When KCeON (R3m) is calculated with r²SCAN, the volume per atom is 17.8 A^3/atom.
When KN2O6Rb (C2/c) is calculated with r²SCAN, the unsigned quadrupole coupling constant (QCC) of K is 0.723 MHz, the highest pure quadrupole resonance frequency of potassium is 0.415 MHz, the EFG tensor eigenvalue Vzz for N is -0.119 ×10²¹ V/m², the quadrupole asymmetry parameter for nitrogen is 0.51, the unsigned quadrupole coupling constant (QCC) of N is 0.059 MHz and the highest pure quadrupole resonance frequency of nitrogen is 0.052 MHz.
When BaLaO6Ti2 (P4/mmm) is calculated with r2SCAN+U (remark: metallic, and in good metals electrons carry most of the heat), the bulk-to-shear modulus ratio is 1.91, the longitudinal sound velocity vL is 7.11 km s⁻¹, the transverse speed of sound is 3.95 km s⁻¹, the Debye sound velocity vD is 4.40 km s⁻¹, the Debye temperature is 564 K and the κph,min is 1.5 W m⁻¹ K⁻¹.
When P2O5 (phosphoric anhydride) (Fdd2) is calculated with r²SCAN, the electron occupation of the 3p subshell per phosphorus atom is 1.1, the DOS-weighted average of E − E_VBM over occupied P 3p states is -5.72 eV, the electron occupation of the 2p subshell per oxygen atom is 4.9 and the DOS-weighted average of E − E_VBM over occupied O 2p states is -2.86 eV.
When Pb3TiO5 (P21) is calculated with r2SCAN+rVV10, the volume per atom is 17.2 A^3/atom.
We ran r2SCAN+U+rVV10 on MoOF (P3m1) and found that its energy above hull (E_hull) is 191 meV atom⁻¹ and its mass density is 5.71 g/cm³.
When FeO6Sr2Te (P-1) is calculated with r2SCAN+U, the stiffness matrix element C11 is 217 GPa, the stiffness matrix element C12 is 87.4 GPa, the stiffness matrix element C13 is 99.3 GPa, the stiffness matrix element C22 is 221 GPa, the stiffness matrix element C23 is 94.3 GPa and the stiffness matrix element C33 is 230 GPa.
We ran r²SCAN on Al3H3O10Si2 (P-1) and found that its nearest-neighbour H–O distance is 0.97 Å, its nearest-neighbour Si–O distance is 1.62 Å and its nearest-neighbour Al–O distance is 1.81 Å.
We ran BEEF-vdW on Hf2SnSiO8 (Cmm2) and found that its volume per atom is 11.5 A^3/atom.
We ran r²SCAN on TiN (titanium(III) nitride) (spin-orbit: if heavy) and found that its minimum over directions of the phonon-limited resistivity ρ at 300 K (r2SCAN, with SOC correction if any) is 16.48 μΩ cm, its resistivity along the most resistive direction divided by that along the least resistive (r²SCAN, any spin-orbit correction included) is 1.00, its phonon-limited resistivity at 77 K from the Ziman formula (r2SCAN, including any spin-orbit correction) is 1.19 μΩ cm, its temperature coefficient of the phonon-limited resistivity at 300 K (r2SCAN, with any spin-orbit correction) is 0.435 % per K, its τ_Drude(300 K) is 4.8 fs and its intraband plasma energy at the r2SCAN level is 7.86 eV. When it is measured, the plasma energy is 7 eV.
We ran r²SCAN on Au3Ga4PtY2 (P-4m2) and found that its EFG tensor eigenvalue Vzz for Y is 2.67 ×10²¹ V/m² and its quadrupole asymmetry parameter for yttrium is 0.29.
We ran r²SCAN on In2RuY8 (C2/m) and found that its g(EF) is 0.71 per eV per atom.
We ran r2SCAN+rVV10 on HfSnTe3 (Pnma) and found that its energy separation between the two highest valence bands is 0.00 eV.
When C5H10N10O2 (P-1) is calculated with HSE06+D3, the volume per atom is 10.4 A^3/atom. In the lab, it shows a volume of 10.41 Å³/atom (100 K, diffraction).
We ran r²SCAN on Na6(PO4)2·H2O (C2/c) and found that its me* is 0.50 m_e.
When the (101) surface of MgVO3 (Cmcm) (ending in MgVO3 over MgVO3) is calculated with r²SCAN, the sphere-integrated magnetisation of the outermost vanadium atoms is 0.66 μ_B.
When Al2CuNi5 (I4/mmm) is calculated with r²SCAN, the EFG tensor eigenvalue Vzz for Cu is -3.82 ×10²¹ V/m², the quadrupole asymmetry parameter for copper is 0.00, the unsigned quadrupole coupling constant (QCC) of Cu is 20.3 MHz, the highest pure quadrupole resonance frequency of copper is 10.2 MHz, the EFG tensor eigenvalue Vzz for Al is 0.48 ×10²¹ V/m² and the quadrupole asymmetry parameter for aluminum is 0.31.
We ran r2SCAN+rVV10 on As2BaSr (P-62m) and found that its highest lattice vibrational frequency is 265 1/cm, its mean vibrational frequency is 113 1/cm, its Debye temperature θD from the average phonon frequency is 217 K, its widest gap in the phonon density of states is 73 1/cm, its E_ZPE is 21.1 meV atom⁻¹ and its specific heat capacity at constant volume cV (T = 298 K) is 0.259 kJ/(kg K).
We ran r²SCAN on Zr2NbGe2 (P4/mbm) and found that its g(EF) is 0.38 per eV per atom.
When Zn2Sn2Sb3P (C2) is calculated with r2SCAN+rVV10 shifted to the HSE06 gap, the index of refraction at 17° to the a-axis for a wavelength of 589 nm is 3.94, the refractive index at 589 nm for light polarized along b is 4.18 and the refractive index n for 589 nm light polarised at 43° to the c axis is 4.58.
When a F_S center in gudmundite (FeSSb) (in the growth that favours it most) is calculated with r2SCAN with HSE06 band edges (remark: further charges may be stable), the E_f(q = +1, EF = E_VBM) is 1.74 eV, the E_f(q = 0, EF = E_VBM) is 2.17 eV and the E_f(q = -1, EF = E_VBM) is 3.26 eV.
When Br8Ca3In2 (R-3m) is calculated with r2SCAN+rVV10, the formation energy per atom is -1.79 eV/atom.
When AgF12Nb2 (P-1) is calculated with r2SCAN+rVV10 shifted to the HSE06 gap, the refractive index extrapolated to infinite wavelength is 1.62, the ion-clamped dielectric constant is 2.63, the 589 nm refractive index is 1.64, the birefringence in the long-wavelength limit is 0.082, the birefringence at a wavelength of 589 nm is 0.094 and the Abbe number Vd is 38.
We ran r2SCAN+rVV10 on AsLa3Sb (Pnma) and found that its net magnetization is 0.00 Bohr magnetons per atom.
When B4NiO7 (Cmcm) is calculated with r2SCAN+U and HSE06, the wavenumber ν̃ of the most intense IR line is 883 1/cm, the intensity of the strongest IR band is 2270 km/mol, the total IR intensity is 11731 km/mol and the highest polar LO phonon frequency is 1340 1/cm.
We ran HSE on wurtzite cadmium(II) telluride and found that its volume per atom is 35.4 A^3/atom. When CdTe (F-43m) is measured, the volume is 34.01 Å³/atom (diffraction).
We ran TASK on Al3GaPSb3 (R3m) and found that its calculated energy gap is 1.17 eV.
We ran HSE on Ce2Cs3NpTe6 (C2/m) and found that its calculated energy gap is 1.93 eV.
When FeO6Si2 (C2/c) is calculated with r2SCAN+U+rVV10, the electron effective mass along a is 25 m_e and the effective electron mass in the b direction is 26 m_e.
We ran r2SCAN+rVV10 on Al4Fe2Te12Zn3 (P1) and found that its bulk modulus K is 35 GPa.
We ran r2SCAN with HSE06 band edges on a Mg_Ga center in Al3GaN4 (Pmn21) (remark: further charges may be stable) and found that its (0/−) charge transition level above the VBM is 0.92 eV and its (0/−) charge transition level below the CBM is 4.05 eV.
When F5N2Sr4 (Immm) is calculated with r²SCAN (remark: metallic, and in good metals electrons carry most of the heat), the bulk-to-shear modulus ratio is 2.09, the longitudinal sound velocity vL is 5.01 km s⁻¹, the transverse speed of sound is 2.71 km s⁻¹, the Debye sound velocity vD is 3.02 km s⁻¹, the Debye temperature is 348 K and the κph,min is 0.87 W m⁻¹ K⁻¹.